| Compound | Symmetry | Case | measured | Theory | Remark | Result |
|---|---|---|---|---|---|---|
| PdP4S5 | Pbca | - | - | r²SCAN+rVV10 | - | average volume per atom 24.9 Å^3/atom |
| Hf₂N₃Ti | #164 | - | - | r2SCAN | - | average volume per atom 10.9 Å^3/atom |
| NiAs-type magnesium selenide | #194 | - | MgSe (zinc blende, F-43m): band gap = 4.05 eV (300 K) | GW (G₀W₀@PBEsol) | - | calculated Eg (direct) 3.672 eV |
| Ca₂NNa | #166 | - | - | a learned potential, harmonic, on a structure that the potential relaxed and DFT didn't | - | MLIP-predicted lowest ω_opt(Γ) (< 0 if imaginary) 30 cm^-1; MLIP highest zone-center phonon frequency without the non-analytical correction 387 cm^-1; lowest phonon frequency at cell-doubling wavevectors from a machine-learning potential (negative if imaginary) 14 cm^-1; most negative phonon frequency (MLIP, 0 if no imaginary modes) 0 cm^-1; highest phonon wavenumber calculated with a machine-learning force field 473 cm^-1; first moment of the normalised phonon DOS from a machine-learned potential 211 cm^-1 |
| lithium zinc thiophosphate (LiZnPS₄) | #82 | - | - | DD-RSH-CAM with spin-orbit coupling | - | calculated Eg^dir − Eg (DD-RSH-CAM) 0.50 eV |
| Tl2SBr6 | Fm-3m | - | - | r²SCAN+rVV10 with independent particles and r²SCAN+rVV10's gap | - | high-frequency dielectric constant ε∞ in the independent-particle approximation 8.20; difference in optical absorption threshold between polarizations 0.00 eV |
| sodium manganese dioxide (NaMnO₂) | #8 | - | - | r²SCAN+U | - | E_form -2.00 eV per atom |
| ordered Cs₀.₅Li₀.₅F | #15 | - | volume = 17.88 Å³/atom (diffraction) | r²SCAN+rVV10 | - | average volume per atom 17.2 Å^3/atom |
| lanthanum tantalate (LaTaO₄) | #15 | - | - | PBE | - | D_calc 7.548 g/cm³; average nearest-neighbor distance 1.997 Å; unit-cell parameter a 7.285 Å; lattice constant b 11.57 Å; length of lattice vector c 5.190 Å; angle between the a and c axes of the conventional cell 129.5 ° |
| sodium tetrafluoroaluminate (NaAlF₄) | #14 | - | - | r2SCAN | - | D_calc 3.06 g/cm³; energy relative to competing phases 11 meV per atom; E_coh 4.97 eV per atom |
| C15 ZrV2 | Fd-3m | Ta substituting for Zr, 1 in 8 | - | SCAN | doubtful | density of electronic states g(E) within roughly 0.4 eV on either side of the Fermi level 1.661 states/eV per atom |
| BN | P-6m2 | sheet, 1 layer | - | LDA | - | energy of cleavage 0.16 J/m² |
| In8TeSSe6 | Cm | +0.8% biaxial strain in the (100) plane | - | r²SCAN+D3(BJ) | - | harmonic mean of the directional hole effective masses 0.213 m₀ |
| rock-salt titanium carbide | - | -0.5% uniaxial strain along [111] | - | PBE | - | density of electronic states g(E) within roughly 0.2 eV on either side of the Fermi level 0.151 states/eV per atom; average Fermi velocity 5.588 10⁵ m/s; isotropically averaged Drude plasma energy 3.592 eV; in-plane Drude plasma frequency 3.554 eV; ωp ∥ c 3.667 eV; direction-averaged ρλ 23.44 10⁻¹⁶ Ω m² |
| potassium sulphide (K₂S) | #225 | +3% uniaxial strain along [111] | - | PBEsol | - | min. optical phonon freq. at Γ (imag. as negative) 123.7 cm^-1; κl,avg (300 K) 3.066 W m⁻¹ K⁻¹; lattice thermal conductivity κ⊥ (normal to c) at 300 K 3.163 W m⁻¹ K⁻¹; lattice contribution to the c-axis thermal conductivity at 300 K 2.871 W m⁻¹ K⁻¹; mean κ_lat of the monoisotopic crystal at T = 300 K 3.085 W m⁻¹ K⁻¹ |
| Li₂SiSrTe₄ | #121 | - | - | HSE06 | - | calculated direct band gap 1.26 eV |
| rock-salt potassium fluoride | - | - | band gap = 10.9 eV (rocksalt, 80 K, direct, Γ15(3/2)-Γ1 interband threshold, optical absorption) | HSE06@PBE | - | calculated band-gap energy 8.41 eV |
| Fe₃Na₄O₈ | #166 | - | - | r²SCAN+U | - | D_calc 3.99 g/cm³; energy relative to competing phases 142 meV per atom |
| AgLuTe₂ | #164 | - | - | HSE06 | - | calculated direct band gap 2.00 eV |
| FOTh | #216 | - | - | r²SCAN+rVV10 | - | D_calc 9.72 g/cm³; E_coh 7.04 eV per atom; Fermi-level density of states 0.639 per eV per atom |
| B3 zinc oxide | - | - | ZnO (P63mc): volume = 11.90 Å³/atom (298 K, diffraction) | rigid-ion Morse (force field) | - | average volume per atom 11.7 Å^3/atom |
| AlCdPd₆ | #123 | - | - | r2SCAN | - | calculated band-gap energy 0.00 eV |
| Ba2Sr2Ti3GeO12 | Pn-3m | - | - | r2SCAN | - | K0 159 GPa |
| BaMg3Cd2 | P6/mmm | wavelength: 800, thickness: 10 | - | PBEsol, from the optical spectrum | - | ħω_p (Drude) 4.69 eV |